| compound | unit-cell volume [Å³], measured |
|---|---|
| IrBiS (pyrite type, P213, 12 atoms per cell, 298 K, ordered) | 231.8 |
| Zr2Co (I4/mcm, Z = 4, 303 K, powder XRD) | 223 |
| C10H16F6N10O2Si (P-1, Z = 1, 295 K, diffraction) | 424.5 |
| TiFe2 (MgZn2 type, P63/mmc, 12 atoms per cell, X-ray diffraction) | 153.5 |
| Cu3As2O8 (P21/c, 52 atoms per cell, diffraction) | 618.2 |
| GdC2 (CaC2 type, I4/mmm, Z = 2) | 86.16 |
| Pu (ε, bcc A2, Im-3m, 2 atoms per cell, 783 K) | 48.19 |
| ZnS (15R, R3m, hexagonal axes, 30 atoms per cell) | 595.5 |